Formula, Space group, System, Theory, Magnetic moment [μB/atom], measured
VNi6Zn3, P21/m, -, r²SCAN, 0.00, -
Mg5CrS6, C2/m, -, r²SCAN, 0.00, -
K3Tl3Bi2, Cmcm, -, r²SCAN, 0.00, -
Fe2Si, P-3m1, -1% biaxial strain in the (0001) plane, PBEsol+SOC, 0.66, -
TiVSe4, C2/m, -, r2SCAN+rVV10, 0.20, -
RbMgNpBr6, P-31c, -, r2SCAN+rVV10, 0.44, -
TiGe5, P21/m, -, r²SCAN, 0.00, -
Cr3PdN, P-4m2, -, r²SCAN, 0.00, -
TlPbNpCl6, P-31c, -, r2SCAN+U, 0.44, -
Mn2AlSi, P4/mmm, "(110) surface, 8.1 Å film", r²SCAN, 1.31, -
V3Mn2Co, P4/mmm, -, GGA-PBEsol, 0.25, -
YTi3Fe8, R3m, -, r²SCAN, 1.13, -
NaGaSi7, C2/m, -, r²SCAN, 0.00, -
Fe8Co3Ni, P-3m1, -, r²SCAN, 2.37, -
Hf3Pd5, P4/mmm, -, r2SCAN+rVV10, 0.00, -
SrMg4Pd, Pmma, -, r²SCAN, 0.00, -
KNiRhCl6, P-31m, -, vdW-DF-cx, 0.22, -
VMo2Se2S4, P3m1, -, r2SCAN+rVV10, 0.11, -
Ti6CoBi2, P-62m, -, r²SCAN, 0.00, -
InGaGe2Te, I-4m2, -, r2SCAN+rVV10, 0.00, -
Mg3MnCl8, R-3m, -, r2SCAN+U+rVV10, 0.00, -
1T-CrTe2, P-3m1, -, MS2, 0.85, saturation moment per atom = 0.7 μB (magnetisation)
nickel formate dihydrate, P21/c, -, r2SCAN+U+rVV10, 0.00, -
Rb2UI4Br2, C2/m, -, r2SCAN+U, 0.00, -